Q: What does PET-OMAD-S+D3(BJ) (machine-learned potential) give for Al1 As1 B1 N1 [R3m] (-2% [0001] uniaxial strain)?
A: The volume is 11.9 Å³ per atom.

Task: estimate the r2SCAN result for Ag1 Au2 In1 [P3m1].
Answer: volume 18.9 Å³ per atom

Q: What does r²SCAN+rVV10 give for Au1 Bi1 K2 [Cmcm]?
A: The volume is 34.2 Å³ per atom.

Q: What does HSE06 give for dipotassium monoxide [C2/m]?
A: The volume is 30.2 Å³ per atom.
In experiments on K2O (Fm-3m), the volume is 22.22 Å³/atom (diffraction).

Q: What does r2SCAN give for Ti3CN2 [P-3m1]?
A: The volume is 9.7 Å³ per atom.

Q: What does r²SCAN+rVV10 give for PdPt2Bi2Te2 [R3m]?
A: The volume is 24.3 Å³ per atom.

Task: estimate the r2SCAN result for Al1 Hf2 [I4/mcm].
Answer: volume 20.2 Å³ per atom

Q: What does r2SCAN give for Co5 Mn2 Sb1 [I41/amd]?
A: The volume is 12.6 Å³ per atom.

Task: estimate the r2SCAN result for TaWMoAs3 [P3m1].
Answer: volume 16.5 Å³ per atom

Q: What does PBEsol give for Fe2 Mn1 Ni3 [Pmmm]?
A: The volume is 10.7 Å³ per atom.

Q: What does r2SCAN give for rocksalt calcium monoselenide?
A: The volume is 26.1 Å³ per atom.

Q: What does PBE+D3(BJ) give for 2H-SnS2 [P-3m1] (at 3 GPa)?
A: The volume is 20.8 Å³ per atom.

Q: What does r2SCAN give for YScCu2Sn [P42/mnm] (no spin)?
A: The volume is 19.3 Å³ per atom.

Task: estimate the r2SCAN result for Cu1 Se3 Tl1 Zr1 [Cmcm].
Answer: volume 24.1 Å³ per atom

Q: What does PBE give for Ac1 B2 Ru2 [Fddd]?
A: The volume is 15.8 Å³ per atom.

Q: What does r2SCAN give for AlB2-type beryllium diboride?
A: The volume is 7.1 Å³ per atom.